Simulation summary

Q: What does DFT-r2SCAN give for ortho-II YBCO6.5 (at T = 300 K) (remark: metallic, and in good metals electrons carry most of the heat; the lattice part leaves out scattering by electrons, so may be too high)?
A: The lattice thermal conductivity within one 100 nm grain (a) is 3.4 W/(m K), the lattice thermal conductivity within one 100 nm grain (b) is 2.6 W/(m K) and the lattice thermal conductivity within one 100 nm grain (c) is 0.89 W/(m K).

Task: estimate the r2SCAN+rVV10 result for InSbSe (Cm, No. 8) (at T = 300 K).
Answer: median speed (heat carriers along the worst direction) 1.1 km/s and median lifetime (heat carriers along the worst direction) 38 ps

Q: What does DFT-r2SCAN give for ReC12As3N12F32 (P1, No. 1)?
A: The shear modulus is 3 GPa and the Young's modulus is 8 GPa.

Q: What does DFT-r2SCAN give for Zn3GeF8 (Cm, No. 8) (remark: has imaginary modes)?
A: The most imaginary phonon frequency is -43 cm-1, the highest phonon frequency is 618 cm-1 and the highest longitudinal phonon frequency at gamma is 618 cm-1.

Q: What does DFT-r2SCAN give for Pt3ReO6 (Cmmm, No. 65)?
A: The energy of formation is -0.56 eV per atom.

Q: What does DFT-r2SCAN give for PuCuSr2S5 (Cmc21, No. 36)?
A: The energy of formation is -1.73 eV per atom.

Task: estimate the DFT-r2SCAN result for the (0 0 1) face of BeHf (Cmcm, No. 63) (top layer BeHf, then BeHf).
Answer: tensile surface stress averaged over directions 2.6 N/m

Q: What does DFT-r2SCAN give for ZrCr2S4 (C2/m, No. 12)?
A: The magnetisation is 0.64 T and the spin polarisation at Fermi level is 52 %.

Task: estimate the PET-MAD-S 1.6 (machine-learned potential) result for ordered Cs0.5K0.5Ga0.5In0.5Cl3 (R3, No. 146).
Answer: lowest optical phonon at the zone centre (negative if imaginary) 29.70 cm⁻¹

Q: What does DFT-r2SCAN give for the (0 0 1) face of Au4CaSi2 (Cmmm, No. 65) (top layer half a plane of CaAu2, then Au2Si2)?
A: The tensile surface stress averaged over directions is 1.3 N/m.

Task: estimate the HSE06+BSE result for Li3MoO3F3 (R3).
Answer: binding energy of the lowest direct exciton 2.973 eV, energy of the lowest bright exciton 4.091 eV and refractive index at 589 nm with excitons 1.800

Q: What does PBEsol+DMFT give for orthorhombic CuSrO2?
A: The largest lasting moment of a d shell in the paramagnet is 0.928 μB and the largest instantaneous moment of a d shell is 0.973 μB.

Q: What does rVV10 give for C6H2Cl2N2O (P212121, No. 19)?
A: The volume is 13.0 Å³ per atom.

Q: What does r2SCAN+U give for Ti2Mn2CoCdO8 (Imm2, No. 44)?
A: The calculated least direct gap is 1.05 eV.

Task: estimate the HSE06 with spin–orbit coupling result for electrons in Ba2SrMoO6 (C2/m).
Answer: highest power factor over relaxation time (300 K) 13 ×10¹⁰ W/(m K² s), highest power factor over relaxation time (600 K) 33 ×10¹⁰ W/(m K² s) and highest power factor over relaxation time (900 K) 47 ×10¹⁰ W/(m K² s)

Task: estimate the DFT-r2SCAN result for Rb2Sr2C3O9 (I213, No. 199).
Answer: volume 14.9 Å³ per atom

Q: What does r2SCAN+rVV10 give for Cd2CaCl6 (R3, No. 146)?
A: The electron density of states mass is 0.47 m_e, the effective density of conduction states at 300 K is 8e+18 per cm³, the distance to the next conduction band is 1.65 eV, the hole mass is 6.3 m_e, the hole density of states mass is 15 m_e and the effective density of valence states at 300 K is 1.4e+21 per cm³.

Q: What does DFT-PBEsol give for Pd2ZrAg (P63/mmc, No. 194) (remark: without LO-TO splitting)?
A: The top optical phonon is 221 cm⁻¹.

Task: estimate the r2SCAN+rVV10 shifted to the HSE06 gap result for PdCu5Cl12 (P-1, No. 2).
Answer: calculated onset above band gap 0.02 eV, onset of direct absorption at 10 per μm 2.97 eV, direct absorption at 589 nm 0.00 per μm and efficiency of an ideal solar cell 0.5 μm thick by direct absorption 13.5 %

Task: estimate the DFT-r2SCAN result for the (0001) face of ordered Ge0.125Si0.875 (R-3m, No. 166).
Answer: surface energy 1.35 J/m²

Task: estimate the PET-OMat corrected by r2SCAN, by classical dynamics result for SnVO4 (Cmmm).
Answer: mean linear thermal expansion from 300 K to 1200 K in dynamics under a potential corrected by DFT 8.7 10⁻⁶/K

Task: estimate the r2SCAN+rVV10 result for a neutral Cu vacancy in CuIn2PSe2 (I-4m2) (Cu-rich).
Answer: defect formation energy 0.33 eV

Q: What does r2SCAN with spin–orbit coupling give for TiHf2S6 (C2/m, No. 12) (remark: The undoped crystal's own electrons and holes change the coefficient by 10 μV/K or more up to 10¹⁸ per cm³ at 600 K and up to 10¹⁹ at 900 K, and the second set's often at heavier doping and lower temperature too. Those values hang on the gap, and on giving electrons and holes the same relaxation time. r2SCAN usually makes a gap too narrow. HSE06 gives these bands a gap of 1.28 eV)?
A: The undoped Seebeck coefficient (600 K) is 110 μV/K and the undoped Seebeck coefficient (900 K) is 111 μV/K.

Q: What does DFT-HSE06 give for interstitial H (H(i)) in Ga2MgSiAs4 (I-42m, No. 121)?
A: The transition level above valence band (+1/-1) is 1.00 eV and the transition level below conduction band (+1/-1) is 0.55 eV.

Q: What does r2SCAN+rVV10 give for InKTe2 (I4/mcm, No. 140)?
A: The calculated band gap is 1.31 eV.

Q: What does PET-MAD-S 1.6 (machine-learned potential) give for hexagonal germanium dioxide (under uniaxial strain of -1% in the [0001] direction)?
A: The volume is 13.6 Å³ per atom.
In experiments on unstrained GeO2 (P3121), the volume is 13.54 Å³/atom (298 K, diffraction).

Q: What does DFT-r2SCAN give for V4CH3 (R-3m, No. 166)?
A: The plasma frequency is 3.18 eV, the rms Fermi velocity is 2.32 ×10⁵ m/s, the resistivity times mean free path is 12.1 ×10⁻¹⁶ Ω m², the lowest plasma frequency is 2.54 eV, the highest plasma frequency is 3.45 eV and the resistivity times mean free path along best axis is 10.4 ×10⁻¹⁶ Ω m².

Task: estimate the r2SCAN with HSE06 band edges result for Al on Si's site in Ba2Si5N8 (Pmn21) (site 4b at 0.25 0.66 0.19).
Answer: zero phonon line (electron capture at charge 0) 3.13 eV, relaxation energy (electron capture at charge 0) 0.76 eV, mean phonon energy (electron capture at charge 0) 70 meV, lower bound on the Huang Rhys factor (electron capture at charge 0) 10.8, classical barrier to nonradiative capture (electron capture at charge 0) 1.84 eV and emission peak if radiative (electron capture at charge 0) 2.36 eV

Task: estimate the HSE06 with spin–orbit coupling result for electron transport in In4Bi2S9 (P21/m, No. 11).
Answer: highest power factor over relaxation time (300 K) 7.8 ×10¹⁰ W/(m K² s), highest power factor over relaxation time (600 K) 12 ×10¹⁰ W/(m K² s) and highest power factor over relaxation time (900 K) 15 ×10¹⁰ W/(m K² s)

Task: estimate the DFT-r2SCAN result for Sr6P3N (R-3, No. 148).
Answer: net moment 0.00 μB per atom

Q: What does DFT-r2SCAN give for NiCoRu2Si4 (Cmmm, No. 65) (+0.5% isotropic strain within the (010) plane)?
A: The calculated band gap is 0.00 eV.

Q: What does DFT-r2SCAN give for ScY2P2 (P4/mbm, No. 127)?
A: The field gradient Vzz (P) is 0.50 ×10²¹ V/m² and the field gradient's asymmetry (P) is 0.57.